K₂ZnTe₂ (space group P4̄m2, No. 115) by hybrid DFT (HSE06) => calculated bandgap energy 1.5 eV [measured: K2ZnTe2 (Ibam): band gap 3.0 eV (powder, optical)]
MgZr5In6 (space group C2/m) by DFT (r2SCAN) => formation enthalpy -0.4 eV atom⁻¹
Ni12CuB5 (space group Immm) by DFT (r2SCAN) => energy width ΔE of the hyperbolic window 0.00 eV, mean imaginary dielectric constant ε₂ due to interband transitions at wavelengths of 800 to 2500 nm 63
Ba6Pd3Au (space group P21/m) by DFT (r2SCAN) => ⟨V_Bader⟩(Ba) 34.7 Å³, ⟨V_Bader⟩(Pd) 43.9 Å³, ⟨V_Bader⟩(Au) 46.5 Å³